First-principles data

Crystal; Symmetry; System; Theory; Remark; Result; lab value
TaC (tantalum carbide); P63/mmc; -; DFT-PBEsol; -; formation enthalpy -0.66 eV atom⁻¹; TaC (Fm-3m): formation enthalpy -144.1 kJ/mol (compiled thermochemical value)
Hg3AsSe4I; P63mc; two-dimensional (2D) nanosheet, 1 monolayer; PBE+D3(BJ); -; cleavage energy 0.38 J m-2; -
BiCu; P63/mmc; +1.2% strain applied along the [1-100] axis; DFT-PBEsol; -; volume 20.9 Å3/atom; -
Cr3LiO8; C2/m; -; r2SCAN+U; -; net magnetization 0.00 μB/atom; -
Rb2KMnO4; Imm2; -; r2SCAN+U; the magnetic order is undecided; "maximum magnetic moment on an individual atom 1.55 μB; saturation magnetization 0.14 T; energy advantage of parallel spin alignment over the best alternative arrangement 0.0 meV per magnetic atom"; -
RbFe2Cl2F5; Cmcm; -; r2SCAN+rVV10; -; bulk modulus 31 GPa; -
Rh2CaO4; Pnma; -; DFT-r2SCAN; -; computed energy band gap 1.22 eV; -
MgIn2Se4 (magnesium indium selenide); I-4; -; DFT-r2SCAN; -; computed energy band gap 1.90 eV; -
ordered Mg0.5Cd0.5S; P-4m2; ε_biax = +2% in the (001) plane; DFT-PBEsol; without LO-TO splitting; highest phonon wavenumber at q = 0 (without LO–TO splitting) 339 cm-1; -
ScLiCs2I6; Fm-3m; -; r2SCAN+rVV10; -; "G 11 GPa; Young's modulus 27 GPa"; -
ordered Sn0.5Ge0.5O2; Cmmm; -; HSE06@PBE; -; computed energy band gap 2.76 eV; -
PtTa2W; P4/mmm; -; PW91; -; volume 17.0 Å3/atom; -
Cu4ThY; Imm2; -; DFT-r2SCAN; -; "highest Γ-point phonon frequency without LO–TO splitting 206 cm-1; frequency of the lowest-lying optical mode 31 cm-1; vibrational frequency of yttrium moving in phase with its own copies 125 cm-1"; -
CuAl; P-6m2; -; PET-MAD-S 1.6 (machine-learned potential); -; volume 13.3 Å3/atom; CuAl (C2/m): volume 14.03 Å³/atom (diffraction)
rock-salt thallium bromide; Fm-3m; -; DFT-r2SCAN; -; "volumetric mass density 6.32 g/cc; cohesive energy Ec 2.68 eV atom⁻¹"; "TlBr (Pm-3m): cohesive energy 2.4 eV per atom; TlBr (cubic, Pm-3m): density 7.56 g/cm³ (298 K)"
Bi2Se3 (bismuth selenide); C2/c; -; r2SCAN+rVV10; -; "volumetric mass density 7.10 g/cc; decomposition energy (negative if stable) 68 meV per atom; cohesive energy Ec 3.01 eV atom⁻¹"; Bi2Se3 (R-3m): density 7.51 g/cm³ (298 K), cohesive energy 2.62 eV per atom (heats of formation)
B1 niobium carbide; -; +1.6% equibiaxial strain in (111), other strain components zero; DFT-r2SCAN; -; "mean density of states in a window of roughly ±0.2 eV centred on EF 0.365 states/eV per atom; average band velocity magnitude at EF 8.185 10⁵ m/s; polarization-averaged intraband plasma energy 7.470 eV; Drude plasma frequency for light polarized in the basal plane 7.429 eV; Drude plasma energy ħω_p along the c axis 7.552 eV; direction-averaged ρλ 7.310 10⁻¹⁶ Ω m²"; -
Fe2O3 (ferric oxide); Cmc21; -; DFT-PBE; -; formation enthalpy -1.28 eV atom⁻¹; Fe2O3 (haematite, R-3c): formation enthalpy -824.2 kJ/mol (298.15 K)
BInN2; I-42d; -; DFT-r2SCAN; doubtful: it includes the strain energy of another functional's geometry; formation enthalpy -0.37 eV atom⁻¹; -
GaTlSeTe; R3m; two-dimensional (2D) nanosheet, 4-layer-thick film; PBE+D3(BJ); -; cleavage energy 0.47 J m-2; -
trirutile-type magnesium tantalate(001); -; film thickness 18.4 Å; DFT-PBE; -; E_vac − E_VBM 7.52 eV; -
Li3PS4 (lithium thiophosphate); P-43m; -; DFT-HSE06; -; computed Eg (direct) 4.26 eV; -
NaYO2 (sodium yttrium oxide); I41/amd; -; DFT-r2SCAN; -; formation enthalpy -3.05 eV atom⁻¹; -
GaYN2; P-4m2; -; GW (G0W0 from LDA); -; computed energy band gap 1.32 eV; -